Calculated properties

| Compound | Space group | System | expt. | Functional | Remark | Result |
|---|---|---|---|---|---|---|
| tetragonal Zn$_{2}$NF (zinc nitride fluoride) | P4$_{1}$2$_{1}$2, no. 92 | - | Zn2NF (phase not stated): band gap 2.8 eV | r²SCAN+rVV10 | - | computed VBM–CBM gap 1.55 eV |
| Ba2FeO3 | Immm | - | - | r²SCAN+U | - | maximum local moment m$_{max}$ 3.37 Bohr magnetons; saturation magnetization 0.00 T; min(E$_{non}$-FM) − E$_{FM}$ -76 meV per magnetic atom |
| tetragonal sodium cadmium iodide (Na$_{2}$CdI$_{4}$) | I-42m, no. 121 | - | - | HSEsol | - | computed VBM–CBM gap 4.19 eV |
| trigonal ZrSSe | P3m1, no. 156 | freestanding sheet, 1L | - | LDA | - | cleaving energy 0.26 J m-2 |
| AgCu2Sn | P-6m2 | - | - | PBE | - | computed VBM–CBM gap 0.00 eV |
| trigonal strontium cadmium phosphide (SrCd$_{2}$P$_{2}$) | P-3m1, no. 164 | - | band gap 1.29 eV (a direct gap, at 298 K, by photoluminescence, on a powder) | DD-r²SCANH with spin-orbit coupling | - | computed VBM–CBM gap 1.67 eV |
| tetragonal Sr$_{7}$NiSn intermetallic | I4/mmm, no. 139 | - | - | r2SCAN | - | magnetization M 0.10 μB per atom |
| rock-salt TiC | Fm-3m | at 3 GPa | - | r2SCAN | - | density of states N(E) averaged over approximately E$_{F}$ ± 0.2 eV 0.129 states/eV per atom; direction-averaged ω$_{p}$ 3.821 eV; orientationally averaged ρλ figure of merit 23.30 10⁻¹⁶ Ω m² |
| rhombohedral SnMg$_{2}$SiO$_{6}$ | R3, no. 146 | - | - | PBE | doubtful | directional harmonic mean hole mass ⟨1/m$_{h}$*⟩⁻¹ 2.101 m_e |
| orthorhombic LiGe$_{2}$N$_{3}$ | Cmc2$_{1}$, no. 36 | - | - | PBE | - | volume per atom 11.4 Å^3/atom |
| tetragonal lithium manganese copper phosphide (LiMn$_{2}$CuP$_{2}$) | P-4m2, no. 115 | transition: Néel | - | r²SCAN fit to orders, mean field | - | mean-field Néel temperature T_N from energy mapping 1426 K |
| trigonal TiW$_{2}$ intermetallic | P-3m1, no. 164 | - | - | PBEsol | - | density of states N(E) averaged over approximately E$_{F}$ ± 0.2 eV 1.043 states/eV per atom; average band velocity magnitude at E$_{F}$ 3.796 10⁵ m/s; isotropic shear modulus μ (Hill approximation) 87.57 GPa; Young's modulus (Voigt–Reuss–Hill average) 234.6 GPa; elastic stiffness c11 354.5 GPa; elastic stiffness c12 191.6 GPa |
| TaNbC2 | P-6m2 | - | - | r²SCAN+SOC | - | E$_{form}$ -0.58 eV atom⁻¹ |
| Ba(N3)I | P21/m | - | - | r2SCAN | - | magnetization M 0.00 μB per atom |
| cubic EuRu$_{2}$ intermetallic | Fd-3m, no. 227 | - | - | r2SCAN | - | ρ 10.66 g/cm3; formation energy ΔE$_{cp}$ relative to the most competing phases -1 meV per atom; atomisation energy per atom 4.93 eV atom⁻¹; D(E$_{F}$) 0.89 per eV per atom |
| cubic potassium nickel bromide (K$_{2}$NiBr$_{6}$) | Fm-3m, no. 225 | - | - | r²SCAN+rVV10 | - | ρ 4.02 g/cm3; atomisation energy per atom 2.69 eV atom⁻¹ |
| orthorhombic Bi$_{2}$O$_{2}$S (bismuth oxysulfide) | Pnnm, no. 58 | - | - | DD-RSH-CAM with spin-orbit coupling | - | computed DD-RSH-CAM direct–fundamental gap difference E$_{g}$,dir − E$_{g}$ 0.44 eV |
| orthorhombic TiHfN$_{2}$Cl$_{2}$ | Pmm2, no. 25 | - | - | HSE06 | - | computed VBM–CBM gap 2.02 eV |
| trigonal calcium bismuth bromide (CaBiBr$_{2}$) | P-3m1, no. 164 | - | - | r²SCAN+rVV10 | - | magnetization M 0.00 μB per atom |
| monoclinic Ga$_{2}$In$_{4}$TeSe$_{5}$ | Cm, no. 8 | freestanding sheet, 1L | - | optB88-vdW | - | cleaving energy 0.28 J m-2 |
| rhombohedral C (carbon) | R-3m, no. 166 | +1.2% equibiaxial strain in (0001) | - | GFN1-xTB (tight binding) | - | elastic strain energy 11.14 meV per atom; average in-plane stress (tensile positive) 16.79 GPa |
| chalcopyrite silver gallium sulfide | - | - | size of the birefringence 0.054 (ne < no), refractive index 2.32 (chalcopyrite) | an independent-particle absorption spectrum (r²SCAN+rVV10, shifted to HSE06's gap) | - | birefringence at 589 nm 0.042; refractive index n (λ = 589 nm) 2.61; computed absorption onset relative to the band gap 0.13 eV |
| orthorhombic K$_{2}$SbF$_{5}$ (potassium pentafluoroantimonate(III)) | Cmcm, no. 63 | - | - | r2SCAN | - | magnetization M 0.00 μB per atom |
| monoclinic potassium strontium tungsten oxide (K$_{2}$Sr$_{2}$W$_{3}$O$_{12}$) | C2, no. 5 | - | - | r2SCAN | - | ρ 4.85 g/cm3; formation energy ΔE$_{cp}$ relative to the most competing phases 96 meV per atom; atomisation energy per atom 5.93 eV atom⁻¹ |
| trigonal HgMg$_{5}$Cd$_{6}$S$_{6}$Te$_{6}$ | P31m, no. 157 | - | - | PBEsol+D3(BJ) | - | directional harmonic mean hole mass ⟨1/m$_{h}$*⟩⁻¹ 0.269 m_e |
| ferroelectric lithium niobate | - | - | electronic permittivity 4.5 (single crystal, at 1060 nm, square of refractive index at 1.06 um) | HSE06 | - | high-frequency dielectric constant ε$_{∞}$ 4.53; minimum optical phonon frequency at q = 0 153 1/cm; max. Gamma-point phonon frequency (incl. LO/TO splitting) 915 1/cm |
| trigonal cesium sodium chromium oxide (CsNaCrO$_{4}$) | P3, no. 143 | - | - | r2SCAN | - | modulus of rigidity (G) 14.3 GPa; Young's modulus E 37 GPa |
| zinc-blende GaAs | F-43m | -4.5% biaxial strain in the (111) plane | unstrained GaAs (F-43m): a = 5.653 Å (300 K), density 5.32 g/cm³ (semi-insulating) | PBEsol | - | a-axis length 5.539 Å; ρ 5.673 g/cm3; mean NN distance 2.386 Å; shortest Ga–X distance (X in the first shell) 2.386 Å; first-shell Ga bond distance (max.) 2.438 Å |
| rhombohedral Pd$_{2}$O$_{3}$ (palladium(III) oxide) | R-3c, no. 167 | - | - | PBE | - | volume per atom 11.7 Å^3/atom |
| rhombohedral cesium silver iron fluoride (Cs$_{2}$AgFeF$_{6}$) | R-3m, no. 166 | - | - | r²SCAN+U | - | ρ 4.94 g/cm3; formation energy ΔE$_{cp}$ relative to the most competing phases 14 meV per atom |
| Ni2Mn3O8 | R-3m | - | - | r2SCAN | - | E$_{form}$ -1.74 eV atom⁻¹ |
| Be incorporated in a 4-nanometer Ga$_{17}$In$_{19}$N$_{36}$ film | - | - | - | HSE06 multiphonon and radiative capture coefficients in Shockley-Read-Hall statistics | - | log₁₀ of the Shockley-Read-Hall (SRH) carrier lifetime -9.45 s |